We ran r²SCAN on HgCr2Se4 (space group Fd-3m) and found that its bulk modulus is 72 GPa. Experimentally, it has a bulk modulus of 77.7 GPa (powder, high-pressure equation of state). When Ca4In2Al (space group R-3m) is calculated with r²SCAN, the bulk modulus is 31 GPa. When Er6CoBr10 (space group P-1) is calculated with r2SCAN+rVV10, the bulk modulus is 25 GPa. We ran r²SCAN on orthorhombic AgCuS (copper silver sulfide) (space group Cmcm) and found that its bulk modulus is 51 GPa. When trigonal potassium fluorogermanate is calculated with r²SCAN, the bulk modulus is 34 GPa. When Zn5In2Te8 (space group I-4m2) is calculated with r2SCAN+rVV10, the bulk modulus is 42 GPa. When trigonal La2Pd12Si7 (space group P-3) is calculated with r²SCAN, the bulk modulus is 155 GPa. We ran r²SCAN on triclinic MgMoO4·H2O (space group P-1) and found that its bulk modulus is 54 GPa. We ran MACE-MPA-0 (machine-learned potential) on trigonal Cd4Zn2S3Se3 (space group P3m1) and found that its bulk modulus is 48 GPa. When monoclinic CsSc13In12Hf5Se36 (space group P2/m) is calculated with r2SCAN+rVV10, the bulk modulus is 30 GPa. When triclinic BaC2O4 (barium ethanedioate) (space group P-1) is calculated with r²SCAN, the bulk modulus is 37 GPa. We ran r²SCAN on tetragonal GdCo9Si2 (space group I4_1/amd) and found that its bulk modulus is 159 GPa.